CsFeS2 in I-42d, #122 by DFT (r2SCAN) -> crystal density 3.65 g/cc, formation energy with respect to competing phases 83 meV per atom, cohesive energy 3.83 eV/atom; vs observed: CsFeS2 (Immm): density = 3.64 g/cm³ (X-ray density, X-ray diffraction)
Tm5CuHg2 in I4/mcm, #140 by DFT (r2SCAN) -> average volume per atom 24.7 Å3/atom
NaTh2Se4S2 in Immm by r²SCAN+rVV10 -> magnetic moment per atom 0.00 μ_B/atom
PbI2 (lead(II) iodide) in P4_2/nmc, #137 by hybrid DFT (HSE06) -> calculated band gap E_g 2.31 eV; vs observed: PbI2 (P-3m1): band gap = 2.5 eV (earlier measurements by other methods)